Researchers measured LiMnTe2 (P3m1, 4 atoms per cell, single crystal, single-crystal X-ray diffraction) and found that its cell volume V is 127 Å³.
Researchers measured YPO4 (I41/amd, 24 atoms per cell, diffraction) and found that its cell volume V is 285.5 Å³.
When Ho2O3 (cubic C-type (bixbyite), Ia-3, 80 atoms per cell) is measured, the cell volume V is 1193 Å³.
Researchers measured SrPt4Ge12 (Im-3, Z = 2, powder, 295 K, Guinier X-ray diffraction) and found that its cell volume V is 649.5 Å³.
Researchers measured Th2Fe17 (R-3m, hexagonal axes, 57 atoms per cell, diffraction) and found that its cell volume V is 795 Å³.
When SrN2O6 (Pa-3, 36 atoms per cell, diffraction) is measured, the cell volume V is 476.4 Å³.
Researchers measured La3GaS5O (Pnma, Z = 4, diffraction) and found that its cell volume V is 866.7 Å³.
Researchers measured CaNiGe2 (Cmcm, Z = 4, single crystal, single-crystal X-ray diffraction) and found that its cell volume V is 297.2 Å³.
When Pt2Y (C15 Cu2Mg type, Fd-3m, 24 atoms per cell) is measured, the cell volume V is 440.2 Å³.
When H2C3I2N2 (P41212, 72 atoms per cell, 296 K, diffraction) is measured, the cell volume V is 1341 Å³.
Researchers measured Cu6H15C6S5N (P-1, Z = 2, 293 K, diffraction) and found that its cell volume V is 805.8 Å³.
Researchers measured RbBe2BO3F2 (R32, R32, hexagonal axes, 27 atoms per cell, single crystal, X-ray diffraction) and found that its cell volume V is 336.4 Å³.
Researchers measured Po (α (cubic), Pm-3m, 1 atom) and found that its cell volume V is 37.66 Å³.
When Ba2TbSbO6 (Fm-3m, 40 atoms per cell, diffraction) is measured, the cell volume V is 603.8 Å³.
When MgLa (CsCl type, Pm-3m, 2 atoms per cell) is measured, the cell volume V is 62.24 Å³.
When ZnSiAg2O4 (Pc, 16 atoms per cell, diffraction) is measured, the cell volume V is 207.7 Å³.
Researchers measured NdNiO3 (Pnma, Z = 4, diffraction) and found that its cell volume V is 220.9 Å³.
When Bi (A7, R-3m, hexagonal axes, 6 atoms per cell, 293 K) is measured, the cell volume V is 211 Å³.
Researchers measured BN (wurtzite, P63mc, Z = 2) and found that its cell volume V is 24.01 Å³.
Researchers measured Yb2In5Au3 (Cmc21, Z = 4, 293 K, diffraction) and found that its cell volume V is 908 Å³.
When Ca10(VO4)6F2 (apatite, P63/m, Z = 1) is measured, the cell volume V is 568.9 Å³.
Researchers measured MgGeF6 (R-3, hexagonal axes, Z = 3, powder X-ray diffraction) and found that its cell volume V is 297.3 Å³.
When CeTl2P2S7 (P21/c, Z = 4, 175 K, diffraction) is measured, the cell volume V is 1203 Å³.
When LiZn0.5Ti1.5O4 (alloy, spinel, P4332, Z = 8, superstructure) is measured, the cell volume V is 586.4 Å³.
Researchers measured TiSnSb (Fddd, Z = 16, diffraction) and found that its cell volume V is 1035 Å³.
Researchers measured SO4 (F-43m, Z = 4, diffraction) and found that its cell volume V is 353.4 Å³.
When C11H19NO4 (P1, Z = 1, 293 K, diffraction) is measured, the cell volume V is 317.8 Å³.
Researchers measured Ag7PSe6 (P213, Z = 4, 293 K, diffraction) and found that its cell volume V is 1250 Å³.
When Ca2MgSi2O7 (P-421m, 24 atoms per cell, 348 K, diffraction) is measured, the cell volume V is 307.7 Å³.
Researchers measured C3H3O (C2/m, 56 atoms per cell, 293 K, diffraction) and found that its cell volume V is 515 Å³.
When C10H3Cl6NO (P21, 42 atoms per cell, 193 K, diffraction) is measured, the cell volume V is 665.2 Å³.
Researchers measured LaCdAu (P-62m, Z = 3, diffraction) and found that its cell volume V is 222.6 Å³.